Calculated properties

Fr₂Li₃I₄Br [C2/m]
functional: r2SCAN+D3(BJ)-ATM
hole effective mass (harmonic mean over directions): 1.152 mₑ
Fr₂Li₃I₅–Fr₂Li₃Br₅ mixing energy (C2/m endmembers as reference): -7.791 meV/atom

sulfur (S) [P3₂21], +1% [0001] uniaxial strain
functional: GLLB-SC
theoretical direct band gap: 3.780 eV

Sr2Ca3As4 [P21/c], at 300 K
functional: r2SCAN+rVV10
median mean free path of heat-carrying phonons: 21 nm
median heat-carrier speed: 2.4 km s⁻¹
τ_median of heat-conducting phonons: 7.8 ps

NiGe on Cd2SeTe(001)
functional: r2SCAN
interface energy E_int: 1.20 J/m2

Y8NiAl3 [P63mc]
functional: r2SCAN
modulus of elasticity in shear: 29.6 GPa
tensile modulus: 75.4 GPa
Poisson's ratio (μ): 0.27
volumetric mass density: 4.51 g/cc
bulk modulus: 55.0 GPa
universal anisotropy: 0.44

lanthanum lutetium oxide (LaLuO₃) [R-3]
functional: r2SCAN
heat of formation: -3.7 eV/atom

Ba₂ZnSbP (001) [P2₁/m], Ba termination above Sb, from the bulk band edges
functional: HSE06
E_vac − E_VBM: 2.4 eV

double perovskite Ca₂InNbO₆
functional: r2SCAN
static dielectric constant: 27
expt.: Ca(In0.5Nb0.5)O3 (alloy, perovskite): static permittivity = 30 (ceramic, microwave frequency)

K₃TlF₄ [I4/mmm]
functional: r2SCAN shifted to the HSE06 gap
refractive index n (λ → ∞): 1.59
electronic dielectric constant: 2.53
real part of the complex refractive index at 589 nm: 1.62
long-wavelength refractive-index anisotropy: 0.017
birefringence Δn at 589 nm: 0.021
constringence: 32

Sr₂Mn₂O₅ [Pbam]
functional: r2SCAN+U
Pugh ratio (K/G): 1.50
longitudinal speed of sound: 6.55 km s⁻¹
transverse wave speed c_T: 3.89 km s⁻¹
average acoustic velocity: 4.31 km s⁻¹
T_Debye: 552 K
κ_min: 1.5 W/(m K)

CdGaSbSe [R3m], at 600 K
functional: r2SCAN+rVV10
3rd-order/2nd-order force ratio in percent for thermal displacements with classical statistics: 27
percentage share of four-phonon interactions in the scattering of heat-conducting phonons: 31
tunnelling contribution as a percentage of thermal conductivity: 2

Y₂Zr [I4/mmm]
functional: r2SCAN
magnetization M: 0.0 μB per atom

zinc cyanamide (ZnCN₂) [I-42d]
functional: HSE06
theoretical band gap: 4.9 eV
expt.: band gap = 4.32 eV (indirect gap)

SiNF [R3m], (11-20) surface
functional: r2SCAN+rVV10
specific surface energy: 1.1 J/m2

Au₄Zn₅ [I4/mmm]
functional: r2SCAN
Au 5d orbital occupancy per atom: 9.8
E_F-referenced center of mass of the occupied Au 5d partial DOS: -5.11 eV
Zn 3d orbital occupancy per atom: 10
E_F-referenced center of mass of the occupied Zn 3d partial DOS: -7.97 eV

KInGa₂Br₈ [P-3]
functional: r2SCAN+rVV10
ab-plane hole mass: 7.0 mₑ
hole eff. mass (c direction): 0.66 mₑ

CaAu₂F₈ [I422]
functional: r2SCAN
ab-plane hole mass: 3.0 mₑ
hole eff. mass (c direction): 3.4 mₑ

NaInSi₂O₆ [C2/c]
functional: r2SCAN
percent change in lattice parameter a per 1% change in volume: 0.36
percentage b-axis strain at 1% volumetric strain: 0.39
per cent change in c-axis length for a unit-cell volume change of 1 per cent: 0.33

Ca3Pd3TlPb2 [Amm2]
functional: r2SCAN
electronic DOS at the Fermi energy: 0.41 per eV per atom

Sc₃Ni₂RhSn₃ [P-62m]
functional: r2SCAN
wavelength of the dip in reflectivity: 430 nm
reflectivity at the bottom of the spectral dip: 44 %

Sc₄Pd₃Ge [R-3m]
functional: r2SCAN
average net Bader charge per Sc atom: 1.57 e
average net Bader charge per Pd atom: -1.59 e
average net Bader charge per Ge atom: -1.52 e

Zr₂S [P-3m1]
functional: r2SCAN
remark: without LO-TO splitting
maximum zone-center phonon frequency (no LO-TO splitting): 357 cm-1

Na₄PaPu₃S₈ [R-3m]
functional: r2SCAN
theoretical band gap in the semiconducting spin channel: 3.44 eV

Ni₄Be₃Si [R-3m]
functional: r2SCAN
rms electron velocity at the Fermi level: 4.85 10⁵ m/s
plasma frequency along the a axis: 6.10 eV
b-axis plasma energy ħω_p: 6.10 eV
c-axis plasma frequency: 5.36 eV

CdCl2-type cadmium bromide, ultrathin sheet, 1-layer slab
functional: r2SCAN+D3(BJ)
cleavage energy E_cl: 0.2 J/m2

CaY₂F₈ [C2/m]
functional: B3LYP
volume per atom: 16 Å³/atom

Fr₂PuO₂Cl₄ [C2/m]
functional: r2SCAN+rVV10
site-projected magnetic moment of Pu: 1.63 μ_B
site-projected magnetic moment of O: -0.10 μ_B

MgAuAs [P63mc]
functional: PBEsol
heat of formation: -0.3 eV/atom

Y₂FeGe₂ [C2/m]
functional: r2SCAN
maximum local spin magnetic moment μ_spin within a sphere: 2.61 μ_B

Ca₃Ce₂PaN₆ [C2/m]
functional: r2SCAN
theoretical band gap: 0.0 eV

LiBaTmCl₆ [P-31c]
functional: r2SCAN+rVV10 shifted to the HSE06 gap
remark: 4f levels left out
threshold energy for direct absorption of 1 per micrometer: 7.02 eV
theoretical absorption onset relative to the band gap: 0.10 eV
threshold energy for direct absorption of 10 per micrometer: 7.20 eV
coefficient of direct absorption for 589 nm light: 0.00 per μm
ideal solar cell efficiency for a 0.5 μm thick absorber with direct absorption only: 0.0 %

BaZrMoN₄ [P2₁/m]
functional: r2SCAN
volume per atom: 17 Å³/atom